CuO (copper(II) oxide) [No. 84] by DFT-r2SCAN => maximum on-site magnetic moment 0.62 μB, saturation magnetization 0.29 T, modulus of the electron spin polarization P(E_F) 8 % [lab value: CuO (monoclinic, C2/c): ordered moment = 0.6 μB (for Cu)]
LiGd₂N₂ [No. 129] by DFT-r2SCAN => maximum on-site magnetic moment 6.93 μB, saturation magnetization 0.00 T, modulus of the electron spin polarization P(E_F) 0.0 %, energy of the lowest non-ferromagnetic order relative to the ferromagnetic state -19 meV per magnetic atom
KBaRuO₄ [No. 129] by DFT-r2SCAN => maximum on-site magnetic moment 1.27 μB, saturation magnetization 0.00 T, energy of the lowest non-ferromagnetic order relative to the ferromagnetic state -78 meV per magnetic atom
CrTiO₃ [No. 161] by DFT-HSE06 => maximum on-site magnetic moment 2.39 μB, saturation magnetization 0.46 T
Mn2TeO6 [P-31m] by DFT-PBE => maximum on-site magnetic moment 2.30 μB, saturation magnetization 0.00 T, energy of the lowest non-ferromagnetic order relative to the ferromagnetic state -44.8 meV per magnetic atom
Mg₂Zr₂Se₃S₂ [No. 164] by DFT-PBE => maximum on-site magnetic moment 0.16 μB, saturation magnetization 0.00 T, modulus of the electron spin polarization P(E_F) 0.0 %, energy of the lowest non-ferromagnetic order relative to the ferromagnetic state -1 meV per magnetic atom
CrSeCl [No. 160] by DFT-r2SCAN => maximum on-site magnetic moment 2.97 μB, saturation magnetization 0.00 T, energy of the lowest non-ferromagnetic order relative to the ferromagnetic state -2 meV per magnetic atom
Sc₂AuGe [No. 225] by DFT-PBE => maximum on-site magnetic moment 0.15 μB, saturation magnetization 0.07 T, modulus of the electron spin polarization P(E_F) 41 %, energy of the lowest non-ferromagnetic order relative to the ferromagnetic state 3 meV per magnetic atom
MgMn4Te5 [I-4] by r²SCAN+rVV10 => maximum on-site magnetic moment 4.35 μB, saturation magnetization 0.00 T, energy of the lowest non-ferromagnetic order relative to the ferromagnetic state -85 meV per magnetic atom
MnAu [No. 123] by DFT-r2SCAN => maximum on-site magnetic moment 4.21 μB, saturation magnetization 0.00 T, modulus of the electron spin polarization P(E_F) 0.0 %, energy of the lowest non-ferromagnetic order relative to the ferromagnetic state -115 meV per magnetic atom [lab value: ordered moment = 3.5 μB (distorted CsCl type, for Mn)]
Ra₂LaOsO₆ [No. 225] by DFT-HSE06 => maximum on-site magnetic moment 1.43 μB, saturation magnetization 0.00 T, energy of the lowest non-ferromagnetic order relative to the ferromagnetic state -38 meV per magnetic atom
Heusler Co₂ZrSn [No. 225] by DFT-r2SCAN => maximum on-site magnetic moment 1.25 μB, saturation magnetization 0.38 T, modulus of the electron spin polarization P(E_F) 100 %, energy of the lowest non-ferromagnetic order relative to the ferromagnetic state 119 meV per magnetic atom [lab value: saturation moment per atom = 0.4525 μB]
UAlSi [P6/mmm] by DFT-r2SCAN => maximum on-site magnetic moment 2.32 μB, saturation magnetization 0.00 T, modulus of the electron spin polarization P(E_F) 0.0 %, energy of the lowest non-ferromagnetic order relative to the ferromagnetic state -18 meV per magnetic atom
NbSBr [No. 216] by r²SCAN+rVV10 (remark: the magnetic order is undecided) => maximum on-site magnetic moment 0.38 μB, saturation magnetization 0.00 T
CuCo₂O₃ [No. 164] by r²SCAN+U => maximum on-site magnetic moment 1.88 μB, modulus of the electron spin polarization P(E_F) 28 %
K₂PtO [No. 123] by DFT-HSE06 => maximum on-site magnetic moment 0.75 μB, saturation magnetization 0.00 T, energy of the lowest non-ferromagnetic order relative to the ferromagnetic state -3 meV per magnetic atom
EuSi(BO₃)₂ [No. 148] by DFT-r2SCAN (remark: the magnetic order is undecided) => maximum on-site magnetic moment 6.78 μB, saturation magnetization 0.80 T, energy of the lowest non-ferromagnetic order relative to the ferromagnetic state 0.0 meV per magnetic atom
Cs₄Mn₃Br₁₂ [No. 229] by r²SCAN+U => maximum on-site magnetic moment 4.22 μB, saturation magnetization 0.24 T, modulus of the electron spin polarization P(E_F) 100 %, energy of the lowest non-ferromagnetic order relative to the ferromagnetic state 73 meV per magnetic atom
Li₂ZnMo₂O₅ [No. 8] by r²SCAN+U => maximum on-site magnetic moment 1.73 μB, saturation magnetization 0.00 T, energy of the lowest non-ferromagnetic order relative to the ferromagnetic state -181 meV per magnetic atom
FeSbO₄ (iron(III) antimonate) [No. 14] by r²SCAN+U => maximum on-site magnetic moment 4.03 μB, saturation magnetization 0.00 T, energy of the lowest non-ferromagnetic order relative to the ferromagnetic state -80 meV per magnetic atom
EuSiN₂ [No. 14] by DFT-PBE => maximum on-site magnetic moment 6.67 μB, saturation magnetization 1.49 T, energy of the lowest non-ferromagnetic order relative to the ferromagnetic state 13 meV per magnetic atom
GdCl₃ (gadolinium(III) chloride) [No. 194] by DFT-r2SCAN => maximum on-site magnetic moment 6.97 μB, saturation magnetization 0.90 T, energy of the lowest non-ferromagnetic order relative to the ferromagnetic state 0.0 meV per magnetic atom [lab value: GdCl3 (P63/m): saturation magnetisation = 0.845 T (maximum (low-temperature limit) value)]
Li₃CrF₆ [No. 148] by r²SCAN+U => maximum on-site magnetic moment 2.41 μB, saturation magnetization 0.35 T, energy of the lowest non-ferromagnetic order relative to the ferromagnetic state 0.0 meV per magnetic atom
CuVF8 [P-1] by r²SCAN+U => maximum on-site magnetic moment 1.03 μB, saturation magnetization 0.18 T